DFT results

LiIrF6 in R-3, (10-10) surface, 4.5 Å film by LDA → density of states within about 0.2 eV of the Fermi energy 0.826 states/eV per atom, DOS spin polarization near EF -99.94 %, maximum local spin moment 1.242 Bohr magnetons
Si2CSn in Pmm2, at 4.5 GPa by HSE06 (remark: doubtful: the average over energy may be far from the value at the Fermi level itself, and can even change the other way) → density of states within about 0.2 eV of the Fermi energy 0.298 states/eV per atom
titanium molybdenum antimonide Ti2MoSb in P4/mmm, (110) slab, 7.2 Å film by PBEsol → density of states within about 0.2 eV of the Fermi energy 0.964 states/eV per atom
RhNi2Co3 intermetallic in P4/mmm by r2SCAN+rVV10 → density of states within about 0.2 eV of the Fermi energy 0.869 states/eV per atom, DOS spin polarization near EF -62.64 %, maximum local spin moment 2.064 Bohr magnetons
dinickel phosphide in P-62m by r2SCAN → density of states within about 0.2 eV of the Fermi energy 0.577 states/eV per atom
D022 niobium trialuminide by r2SCAN → density of states within about 0.2 eV of the Fermi energy 0.153 states/eV per atom, mean Fermi velocity ⟨vF⟩ 3.014 10⁵ m/s, energy relative to the Pm-3m phase -165.0 meV per atom
Ni3Ga intermetallic in I4/mmm by LDA → density of states within about 0.2 eV of the Fermi energy 1.261 states/eV per atom, mean Fermi velocity ⟨vF⟩ 1.885 10⁵ m/s
MnAu5 intermetallic in P-62m, +2.25% shear strain between [0001] and [1-100] by r2SCAN → density of states within about 0.2 eV of the Fermi energy 0.334 states/eV per atom, DOS spin polarization near EF -19.36 %, maximum local spin moment 4.431 Bohr magnetons, energy difference ΔE with respect to the unstrained lattice 0.656 meV per atom, shear stress σs 0.570 GPa
MgHfZnGa in Pmmm by WC → density of states within about 0.2 eV of the Fermi energy 0.341 states/eV per atom, mean Fermi velocity ⟨vF⟩ 6.210 10⁵ m/s
Mn4Fe3Al in Immm by MVS → density of states within about 0.2 eV of the Fermi energy 0.982 states/eV per atom, DOS spin polarization near EF 18.26 %, maximum local spin moment 2.946 Bohr magnetons
Pd2Fe3Co2 intermetallic in Imm2 by r2SCAN (remark: doubtful: it relaxed to a cell whose proportions differ from the given one's by over 8%) → density of states within about 0.2 eV of the Fermi energy 0.666 states/eV per atom, DOS spin polarization near EF -64.34 %, maximum local spin moment 3.180 Bohr magnetons
Fe4PtPd3 intermetallic in P4/mmm by vdW-DF-cx → density of states within about 0.2 eV of the Fermi energy 0.697 states/eV per atom, DOS spin polarization near EF -56.45 %, maximum local spin moment 2.922 Bohr magnetons
hafnium titanium carbide HfTi2C2 in P3m1 by r2SCAN → density of states within about 0.2 eV of the Fermi energy 0.339 states/eV per atom
CuAl2-type iron distannide, -1.6% biaxial strain in the (001) plane by WC → density of states within about 0.2 eV of the Fermi energy 0.527 states/eV per atom, DOS spin polarization near EF -28.10 %, maximum local spin moment 1.550 Bohr magnetons, energy difference ΔE with respect to the unstrained lattice 6.293 meV per atom, mean biaxial stress (tension positive) -3.545 GPa [observed: unstrained FeSn2 (tetragonal, I4/mcm): ordered moment = 1.6 μB (for Fe, neutron diffraction)]
WAl2 in Cmcm by LDA (VWN) → density of states within about 0.2 eV of the Fermi energy 0.270 states/eV per atom
TaV7 in I4/mmm, at 12 GPa by N12 → density of states within about 0.2 eV of the Fermi energy 1.698 states/eV per atom
AuZn2Ag intermetallic in P4/mmm by HSE06 → density of states within about 0.2 eV of the Fermi energy 0.194 states/eV per atom, mean Fermi velocity ⟨vF⟩ 16.37 10⁵ m/s
PdAuAgGa intermetallic in I-4m2 by LDA (VWN) → density of states within about 0.2 eV of the Fermi energy 0.419 states/eV per atom, mean Fermi velocity ⟨vF⟩ 7.576 10⁵ m/s
Ru2CoNi2Al5 in P4/mmm, (110) surface, 4.2 Å film by PBEsol+SOC (remark: doubtful) → density of states within about 0.2 eV of the Fermi energy 1.038 states/eV per atom
SrPt2GaAl in I-4m2 by WC → density of states within about 0.2 eV of the Fermi energy 0.459 states/eV per atom
rock-salt indium monotelluride by TM → density of states within about 0.2 eV of the Fermi energy 0.479 states/eV per atom, mean Fermi velocity ⟨vF⟩ 9.550 10⁵ m/s
IrCo4Ag3 in P3m1 by r2SCAN+rVV10 → density of states within about 0.2 eV of the Fermi energy 0.675 states/eV per atom, DOS spin polarization near EF -49.42 %, maximum local spin moment 2.069 Bohr magnetons
TaPt intermetallic in P4/mmm by BEEF-vdW → density of states within about 0.2 eV of the Fermi energy 0.567 states/eV per atom, mean Fermi velocity ⟨vF⟩ 6.354 10⁵ m/s
Co3CuAl4 intermetallic in P2/m, +1.2% uniaxial strain along [001] by LDA → density of states within about 0.2 eV of the Fermi energy 0.532 states/eV per atom
MgHfNi4 intermetallic in F-43m, -2.4% biaxial strain in the (001) plane by LAK → density of states within about 0.2 eV of the Fermi energy 0.654 states/eV per atom
iron silicide Fe5Si in P-62m, on the lattice of Ni5Si by vdW-DF-C09 → density of states within about 0.2 eV of the Fermi energy 1.137 states/eV per atom, DOS spin polarization near EF 18.42 %, maximum local spin moment 0.951 Bohr magnetons
Fe3N in P6322 by optB86b-vdW → density of states within about 0.2 eV of the Fermi energy 0.866 states/eV per atom, DOS spin polarization near EF -37.41 %, maximum local spin moment 1.980 Bohr magnetons [observed: ordered moment = 2 μB (powder, for Fe, SQUID magnetometry)]
La6Cd3In intermetallic in Pmm2 by HISS (remark: doubtful) → density of states within about 0.2 eV of the Fermi energy 0.847 states/eV per atom
MnRu intermetallic in Pm-3m by PBEsol → density of states within about 0.2 eV of the Fermi energy 0.639 states/eV per atom, mean Fermi velocity ⟨vF⟩ 5.005 10⁵ m/s, DOS spin polarization near EF 65.78 %, maximum local spin moment 2.906 Bohr magnetons
HfTa intermetallic in Pm-3m, -0.75% biaxial strain in the (001) plane by HSEsol → density of states within about 0.2 eV of the Fermi energy 1.582 states/eV per atom, mean Fermi velocity ⟨vF⟩ 4.792 10⁵ m/s, energy difference ΔE with respect to the unstrained lattice -2.457 meV per atom, mean biaxial stress (tension positive) 0.911 GPa
Zr3Cu4Al2 intermetallic in C2/m, (110) slab, 7.6 Å film by LDA → density of states within about 0.2 eV of the Fermi energy 1.022 states/eV per atom
Pt3Fe4 intermetallic in R3 by HSE06 → density of states within about 0.2 eV of the Fermi energy 0.184 states/eV per atom, DOS spin polarization near EF 36.35 %, maximum local spin moment 3.529 Bohr magnetons